{"formula": "HfNF", "sg": "P21/c", "xc": "hybrid DFT (HSE06)", "E_f [eV/atom]": -2.70}
{"formula": "Nb2VGe6", "sg": "C222", "xc": "DFT (r2SCAN)", "average Bader charge of Nb [e]": 0.95, "average Bader charge of V [e]": 0.96, "average Bader charge of Ge [e]": -0.48}
{"formula": "1L WSi2N4 supported on TaS2", "xc": "r²SCAN+rVV10", "unrelaxed W_sep [J/m2]": 0.335, "equilibrium interlayer distance d_eq [Å]": 3.31, "WF of the contact [eV]": 6.12, "VL shift on addition of the two-dimensional layer [eV]": -0.916}
{"formula": "CaPt2Si2", "sg": "I4/mmm", "xc": "DFT (r2SCAN)", "absorption cross section per unit volume of a small sphere in water from 400 to 700 nm [μm²/μm³]": 31, "absorption cross section per unit volume of a small sphere in water from 700 to 1350 nm [μm²/μm³]": 5.0}
{"formula": "Rb2SrPuBr8", "sg": "P2/m", "xc": "r²SCAN+rVV10", "distance to the convex hull [meV per atom]": 101, "cohesive energy E_c [eV/atom]": 3.48, "theoretical density [g cm⁻³]": 4.00, "E_form (SOC) [eV/atom]": -1.882}
{"formula": "MgBeSi2P4", "sg": "I-4", "case": "Mg-site Mo (Mo_{Mg})", "xc": "the study of a defect in HSE06 (with r²SCAN's lattice and size correction)", "donor level below the CBM (HSE06) [eV]": 0.81, "depth of the deepest CTL from the closest band edge (HSE06 hybrid functional) [eV]": 0.81}
{"formula": "NaBaAlS3", "sg": "Pnma", "case": "at 300 K", "xc": "DFT (r2SCAN)", "phonon thermal conductivity (κ_ph) [W/(m K)]": 0.63, "lattice contribution to thermal conductivity in the isotopically pure limit [W/(m K)]": 0.63, "κ_L at 100 nm grain size [W/(m K)]": 0.58, "lattice contribution to the thermal diffusivity [mm²/s]": 0.42, "volumetric specific heat at constant volume [MJ/(m³ K)]": 1.49, "anharmonic linewidth/frequency (heat-capacity-weighted, %)": 6.2}
{"formula": "C14H18Cl2CrN2", "sg": "P-1", "xc": "hybrid DFT (HSE06)", "calculated minimum direct energy gap [eV]": 3.99}
{"formula": "silica", "sg": "C2/m", "case": "B at an interstitial site (B_{i})", "xc": "DFT (r2SCAN)", "relaxation volume Ω_rel of an interstitial boron atom [Å^3]": -34.3, "M_tot(host cell + one B atom) − M_tot(host cell) [μB]": 1}
{"formula": "Ba2CaCu2MoO8", "sg": "P4/mmm", "xc": "r²SCAN+U", "Ba 5p orbital occupancy per atom": 5.9, "centroid of the occupied Ba 5p PDOS (E_F = 0) [eV]": -11.39, "Cu 3d orbital occupancy per atom": 9.2, "centroid of the occupied Cu 3d PDOS (E_F = 0) [eV]": -3.72, "Mo 4d orbital occupancy per atom": 3.4, "centroid of the occupied Mo 4d PDOS (E_F = 0) [eV]": -5.58}
{"formula": "NaBa3Pu2O9", "sg": "P1", "xc": "r²SCAN+U", "magnetic moment per atom [μB per atom]": 0.00}
{"formula": "YAu2Ga2", "sg": "P4/nmm", "xc": "DFT (r2SCAN)", "bulk modulus [GPa]": 111}
{"formula": "Ca6RuGa2", "sg": "P-62m", "xc": "DFT (r2SCAN)", "Bader volume averaged over Ca sites [Å^3]": 17.1, "Bader volume averaged over Ru sites [Å^3]": 49.4, "Bader volume averaged over Ga sites [Å^3]": 49.7}
{"formula": "CaSb2Te4", "sg": "R-3m", "xc": "hybrid DFT (HSE06)", "calculated bandgap [eV]": 0.88}
{"formula": "MnSiTe3", "sg": "R-3", "xc": "r²SCAN+rVV10", "Mn 3d orbital occupancy per atom": 5.4, "centroid of the occupied Mn 3d PDOS (E_F = 0) [eV]": -3.50, "Si 3p orbital occupancy per atom": 2.6, "Te 5s orbital occupancy per atom": 1.8, "centroid of the occupied Te 5s PDOS (E_F = 0) [eV]": -11.20, "Te 5p orbital occupancy per atom": 4.4}
{"formula": "ordered CsK0.5Na0.5S", "sg": "Ibam", "xc": "r²SCAN+rVV10", "calculated minimum direct energy gap [eV]": 3.04}
{"formula": "ordered CuGaTe1.5S0.5", "sg": "C2", "case": "missing Cu atom (v_{Cu})", "xc": "r²SCAN+rVV10 with HSE06 band edges", "(0/-) charge transition level above the VBM [eV]": 0.04, "(0/-) charge transition level below the CBM [eV]": 1.44}
{"formula": "P-3m1 CaO2H2(0001)/P42/nmc HgI2(001) heterostructure", "xc": "r²SCAN+rVV10 with HSE06 band edges", "valence band offset of the film with respect to the substrate [eV]": 0.159, "conduction band offset of the film with respect to the substrate [eV]": 4.53}
{"formula": "spinel zinc indate", "xc": "DFT (r2SCAN)", "lowest r2SCAN phonon frequency among zone-center optical and cell-doubling modes [cm^-1]": 72}
{"formula": "SrSb2SnO6", "sg": "R3", "case": "+3% [0001] uniaxial strain", "xc": "DFT (PBEsol)", "remark": "without LO-TO splitting", "highest phonon wavenumber at q = 0 (without LO–TO splitting) [cm^-1]": 660}
{"formula": "SbTeS glass (atomic ratio Sb:Te:S = 23:42:35)", "xc": "r²SCAN+rVV10", "remark": "a learned potential made the glass", "density (d) [g cm⁻³]": 4.898, "Young's modulus [GPa]": 20.655, "mean coordination number": 2.380, "bond length (mean) [Å]": 2.631, "formation energy [eV/atom]": -0.045}
{"formula": "Li8Mn3Si4O15", "sg": "P21", "xc": "r²SCAN+U", "V/N [Å³ per atom]": 10.3}
{"formula": "La2Pt4CuZn3", "sg": "P-4m2", "xc": "DFT (r2SCAN)", "shear modulus μ [GPa]": 27.7, "Young's modulus [GPa]": 77.3, "ν": 0.40, "theoretical density [g cm⁻³]": 11.6, "incompressibility K [GPa]": 122, "universal anisotropic index": 0.15}
{"formula": "RhGa3", "sg": "P42/mnm", "xc": "DFT (r2SCAN)", "E_f [eV/atom]": -0.43, "observed": "formation enthalpy = -179 kJ/mol (by direct synthesis calorimetry)"}